Calculated properties

## Ag, (001)-plane biaxial strain: -1%
WC results
density of states within about 0.2 eV of the Fermi level: 0.258 states/eV per atom
mean Fermi velocity: 14.49 10⁵ m/s
Drude plasma energy (mean over directions): 9.288 eV
Drude plasma energy (in the basal plane): 9.289 eV
Drude plasma energy (along c): 9.285 eV
resistivity times mean free path, ρλ (mean over directions): 8.437 10⁻¹⁶ Ω m²
measured: unstrained Ag (Fm-3m): plasma energy 9.1 eV (Drude model parameter), plasma energy 8.88 eV (Drude fit to reflectance), plasma energy 9.01 eV (from infrared optical properties)